Calculated properties

Tb2Mo3Si4 (P21/c)
functional: r²SCAN
bulk modulus: 164 GPa

orthorhombic dysprosium ruthenium boride (DyRu2B) (Pnma)
functional: r²SCAN
bulk modulus: 172 GPa

Ti6CoSe2 (P-62m)
functional: GGA-PBEsol
bulk modulus: 150 GPa

triclinic C6H6N4O2 (P-1)
functional: r2SCAN+rVV10
bulk modulus: 21 GPa

orthorhombic In2B3As3Sb2 (Imm2)
functional: PET-OMat-S (machine-learned potential)
bulk modulus: 69 GPa

trigonal sodium indium tin fluoride (NaInSnF6) (P312)
functional: HSE
bulk modulus: 21 GPa

KTlBiH (P3m1)
functional: PET-OMat-S (machine-learned potential)
bulk modulus: 12 GPa

monoclinic barium lanthanum bismuth oxide (Ba2LaBiO6) (P2_1/c)
functional: r²SCAN
bulk modulus: 115 GPa

orthorhombic La2RhPt intermetallic (Amm2)
functional: r²SCAN
bulk modulus: 86 GPa

tetragonal scandium indium antimonide (Sc5In2Sb) (I4/mcm)
functional: r²SCAN
bulk modulus: 70 GPa

Mg4Ag6InHg (P2/m)
functional: r²SCAN
bulk modulus: 77 GPa

CaHgZn2Te4 (I-4)
functional: PET-OMat-S (machine-learned potential)
bulk modulus: 34 GPa

monoclinic barium platinum indium silicide (Ba2Pt6InSi) (C2/m)
functional: r²SCAN
bulk modulus: 99 GPa

hexagonal YRuZn intermetallic (P-6m2)
functional: GGA-PBEsol
bulk modulus: 111 GPa

orthorhombic CdZnTeSe (I2_12_12_1)
functional: r2SCAN+rVV10
bulk modulus: 53 GPa

Sc3AuGa3Ge2 (P-62m), on the lattice of Sc3NiGa3Ge2
functional: GGA-PBEsol
bulk modulus: 130 GPa

tetragonal MnFe3Pt12 intermetallic (P4/mmm)
functional: r²SCAN
bulk modulus: 243 GPa

cubic Ir7Pt intermetallic (Fm-3m)
functional: r2SCAN+rVV10
bulk modulus: 378 GPa

3R-tantalum disulfide (R3m)
functional: r2SCAN+rVV10
bulk modulus: 54 GPa

hexagonal LaCuPb intermetallic (P6_3/mmc)
functional: r²SCAN
bulk modulus: 66 GPa

δ-tantalum nitride
functional: r²SCAN
bulk modulus: 354 GPa
experiment: TaN (P-6m2): bulk modulus = 351 GPa (powder, in situ high-pressure X-ray diffraction)

orthorhombic Cs2RbInBiAs (Ima2)
functional: r2SCAN+rVV10
bulk modulus: 14 GPa

hexagonal ordered Mg0.5Zn0.5Se (P-6m2)
functional: GGA-PBEsol
bulk modulus: 57 GPa

hexagonal magnesium titanium aluminum boride (Mg2Ti3AlB12) (P6/mmm)
functional: r²SCAN
bulk modulus: 206 GPa

Ca6PS4 (Cmcm)
functional: r²SCAN
bulk modulus: 53 GPa

monoclinic BaLaAu3Zn intermetallic (P2_1/m)
functional: r²SCAN
bulk modulus: 58 GPa

tetragonal HfNbMn2 intermetallic (P4/mmm)
functional: GGA-PBEsol
bulk modulus: 204 GPa

monoclinic vanadyl hydroxide (VO(OH)2) (C2/c)
functional: r2SCAN+U+rVV10
bulk modulus: 80 GPa

cubic yttrium lead carbide (Y3PbC) (Pm-3m)
functional: N12
bulk modulus: 82 GPa

CaIn3Bi4 (C2/m)
functional: r2SCAN+rVV10
bulk modulus: 46 GPa

tetragonal magnesium zirconium sulfide (Mg2ZrS4) (P4_122)
functional: r²SCAN
bulk modulus: 71 GPa

trigonal ordered AlP0.5Sb0.5 (P3m1), in the Ga2PSb lattice
functional: r²SCAN
bulk modulus: 72 GPa